Computed values

crystal; symmetry; system; experimental value; method; remark; result
AgNi; Pmma; alternating spin-up and spin-down (100) planes; -; PBEsol+SOC; -; net spin moment 0.00 μB/atom
CoCe2K2O6; C2/m; -; -; HSE06; -; calculated direct band gap 3.51 eV
Tl3La2AcS6; C2/m; -; -; r2SCAN+rVV10; -; "Tl 6s orbital occupancy per atom 1.9; occupied Tl 6s band center relative to the valence band maximum -4.17 eV; Tl 6p orbital occupancy per atom 0.9; La 5d orbital occupancy per atom 1.7; La 4f orbital occupancy per atom 0.2; occupied La 4f band center relative to the valence band maximum -1.53 eV"
Al3Pu; R-3m; -; -; HSE06; not the ground state; calculated VBM–CBM gap 0.00 eV
SrPtIn6; P4/mmm; -; -; PBEsol + spin-orbit coupling; -; "Eliashberg coupling constant λ 0.39; share of the total EPC constant due to the three lowest-frequency phonon branches 29 %; SC transition temperature (Tc) 0.11 K; anisotropic Tc 0.11 K; superconducting transition temperature from the McMillan formula 0.14 K; superconducting transition temperature from the Allen–Dynes formula 0.14 K"
Ga2SrTe2Se2(011) surface; Cccm; -; -; r2SCAN; -; surface ionization potential (IP) 5.91 eV
SnInPt5; P4/mmm; -; -; r2SCAN; -; "electric field gradient (EFG) Vzz at indium nuclei -1.23 ×10²¹ V/m²; quadrupole asymmetry parameter for indium 0.00; In quadrupolar coupling constant CQ (absolute value) 23.0 MHz; position of the highest-frequency peak in the indium NQR spectrum 3.83 MHz; electric field gradient (EFG) Vzz at tin nuclei -6.07 ×10²¹ V/m²; quadrupole asymmetry parameter for tin 0.00"
RuV2C; R-3m; -; -; r2SCAN; -; "plasma energy 5.27 eV; Fermi velocity vF (rms) 4.16 ×10⁵ m/s; product of resistivity and mean free path 8.00 ×10⁻¹⁶ Ω m²; ωp,min 3.56 eV; largest principal plasma frequency 5.95 eV; resistivity–mean free path product along the best axis 6.55 ×10⁻¹⁶ Ω m²"
rhombohedral Bi2GeTe4(0001) on cubic SrTiO3(110); -; -; -; r2SCAN+rVV10; -; "work of separation 0.32 J m-2; minimum atom–atom distance between film and substrate 3.20 Å; interface dipole potential step ΔV 0.10 eV"
La4BiSb2Se; P2/m; -; -; r2SCAN+rVV10; -; "ε1 at 633 nm 9.6; imaginary part of the relative permittivity at 633 nm 8.7"
GdB3O6; C2/c; -; volume 9.81 Å³/atom (diffraction); r2SCAN; -; V/N 9.8 Å³ per atom
Pd12P2H5; Pmm2; -; -; r2SCAN; -; "shear modulus μ 39 GPa; Young's modulus 107 GPa"
C6H13NO2; P1; -; -; r2SCAN+rVV10; -; "energy above the convex hull 63 meV atom⁻¹; cohesive energy 4.34 eV per atom; ρ 1.30 g/cm^3"
magnesium metasilicate post-perovskite; -; +2% uniaxial deformation along [010]; "unstrained MgSiO3 (Pbca): electronic permittivity 2.76 (along a, 60 K, polarised infrared reflectance); unstrained MgSiO3 (enstatite): refractive index 1.66 (at 589 nm, single listed value)"; r2SCAN; -; "minimum optical phonon frequency ω_min at the Γ point (imaginary modes negative) 188.9 cm-1; ε∞ (isotropic average) 3.190; zero-frequency electronic refractive index (directional average) 1.786"
Ba7SrPt3; Cm; -; -; r2SCAN+rVV10; -; "mean Ba Bader volume 49.1 Å^3; mean Sr Bader volume 39.9 Å^3; mean Pt Bader volume 44.8 Å^3"
Zn2Pt5Si; Pbam; -; -; r2SCAN; -; "shear modulus μ 71 GPa; Young's modulus 191 GPa"
Sr3W2O9; C2/c; W vacancy; -; r2SCAN with HSE06 band edges; further charges may be stable; "charge-state transition level (-/2-) referenced to the VBM 2.60 eV; charge-state transition level (-/2-) under the CBM 1.70 eV; charge-state transition level (2-/4-) referenced to the VBM 3.10 eV; charge-state transition level (2-/4-) under the CBM 1.19 eV; charge-state transition level (4-/6-) referenced to the VBM 3.11 eV; charge-state transition level (4-/6-) under the CBM 1.19 eV"
Pt3Rh; I4/mmm; -; -; r2SCAN; -; "Rh-site μ_spin magnitude (incl. SOC) 0.80 Bohr magnetons; Pt-site μ_spin magnitude (incl. SOC) 0.29 Bohr magnetons; total spin magnetic moment with spin-orbit coupling 1.61 μB per formula unit"
PtSeI; Pmmn; -; -; rev-vdW-DF2; -; "ρ 8.26 g/cm^3; energy relative to competing phases 32 meV atom⁻¹; total density of states (TDOS) at EF 0.31 per eV per atom"
Fm-3m CaTe(100) on Pnma BaSi2O5(100); -; -; -; r2SCAN+rVV10; -; "work of separation 0.433 J m-2; minimum atom–atom distance between film and substrate 2.40 Å; interface dipole potential step ΔV 2.53 eV"
rocksaline MgMoN2(0001) on trigonal MgBe2N2(0001); -; -; -; r2SCAN+rVV10; -; "work of separation 1.54 J m-2; minimum atom–atom distance between film and substrate 1.82 Å; interface dipole potential step ΔV 0.562 eV"
Ag2RbPSeS3; Cm; -; -; r2SCAN; -; "energy above the convex hull 6 meV atom⁻¹; cohesive energy 3.22 eV per atom; ρ 4.36 g/cm^3"
Fe4P3O12; Cc; -; -; r2SCAN+U; -; elastic stiffness constant C46 4.7 GPa
KScGeBr6; P-31c; -; -; r2SCAN+rVV10; -; "NN Sc–Br separation 2.65 Å; NN Ge–Br separation 2.78 Å; NN K–Br separation 3.21 Å"